DFT results

## Rb4Fe3Cl12 (I4/mmm)
r2SCAN+U+rVV10 fit to orders, Monte Carlo results
Néel temperature by the fit to orders: 366 K

## delafossite AgInO2 (R-3m), under 20 GPa pressure
DFT (PBEsol) results
volume: 12.9 Å³/atom
experiment: AgInO2 (R-3m) at ambient pressure: volume = 14.63 Å³/atom (diffraction)

## PdSeTe (P-3m1)
r2SCAN+rVV10 results
share of sunlight that a flat surface absorbs: 26 %
plasmonic quality −ε1/ε2 at 633 nm: 0.82
reflectance at 633 nm: 75 %
transmittance of daylight through a film 10 nm thick: 20 %
contrast of the reflectance between polarisations at 633 nm: 9 points
mean ε2 of the transitions between bands from 800 to 2500 nm: 54.2

## Cr3Ge (Pm-3n)
DFT-LDA results
density of states within about 0.2 eV of the Fermi level: 0.723 states/eV per atom

## NH4Br2 (P4/nmm)
r2SCAN+rVV10 results
formation energy: -0.50 eV/atom

## GaAl3As4 (I-42m)
r2SCAN+rVV10 results
formation energy: -0.56 eV/atom

## BrLuS (Pmmn), start: r²SCAN
GW (G0W0@r2SCAN) results
calculated band gap: 4.62 eV

## TiTe2 (P42/mnm)
DFT (r2SCAN) results
density: 5.85 g/cm³
energy above competing phases: 132 meV/atom
cohesive energy: 3.77 eV/atom
states at Fermi level: 0.24 per eV per atom
experiment: TiTe2 (CdI2 type, P-3m1): density = 6.26 g/cm³ (X-ray diffraction); TiTe2 (P-3m1): cohesive energy = 3.84 eV per atom (heats of formation)

## PbSb2Te4 (R-3m)
r2SCAN+rVV10 results
lowest optical vibration at Γ: 33 cm⁻¹
highest vibration at Γ, with the longitudinal shift: 166 cm⁻¹
mean frequency of the polar vibrations: 55 cm⁻¹

## Ge
DFT (PBEsol) results
bulk modulus: 67 GPa
experiment: bulk modulus = 75 GPa (diamond, 300 K)

## B1 ScSe
PET-OMAD-S (machine-learned potential) results
bulk modulus: 96 GPa

## CsO2PS (P2_1/c)
r2SCAN+rVV10 results
remark: with a line 81% as strong at 164 cm⁻¹
strongest Raman line between 120 and 400 cm⁻¹: 239 cm⁻¹

## YHS (P-6m2), temperature: 300, bands: hse06, carriers: holes, doping: 19
perturbation theory (r2SCAN) results
electronic permittivity, as AMSET was given it: 7.0

## Co6F11O (Amm2)
r2SCAN+U results
magnetic moment: 0.06 μB/atom

## AlB2-type B2Zr
DFT (PBE) results
remark: without LO-TO splitting
highest zone-center phonon: 760 cm-1

## chalcopyrite As2BeGe
DFT (r2SCAN) results
electron effective mass: 0.36 m_e